Computed values

Ba6BiB3S12 in P2_1/c was studied in PBE+D3, where its average volume per atom equals 24.9 Å3/atom. In the lab, it shows a volume of 25.68 Å³/atom (293 K, diffraction).